hexagonal IrTiGe (P-62m, #189) | PBEsol | polycrystalline transverse sound velocity: 2.812 km s⁻¹ | Debye temperature derived from elastic moduli: 379.8 K [lab value: IrTiGe (Pnma): Debye temperature 399 K (polycrystal, calorimetric, T^3 term of low-temperature specific heat)]
monoclinic Mn3HgSTe3 (C2, #5) | r2SCAN | polycrystalline transverse sound velocity: 1.560 km s⁻¹ | Debye temperature derived from elastic moduli: 168.8 K
orthorhombic TiZrMgO5 (Cmc21, #36) | rigid-ion Morse (force field) | polycrystalline transverse sound velocity: 4.325 km s⁻¹ | Debye temperature derived from elastic moduli: 616.1 K
monoclinic Pb6SeSTe4 (C2/m, #12) | PET-MAD-S 1.6 (machine-learned potential) | polycrystalline transverse sound velocity: 1.680 km s⁻¹ | Debye temperature derived from elastic moduli: 174.2 K
monoclinic Mo4Zr4Si3Ge (Pm, #6) | MACE-MPA-0 (machine-learned potential) | polycrystalline transverse sound velocity: 3.747 km s⁻¹ | Debye temperature derived from elastic moduli: 481.3 K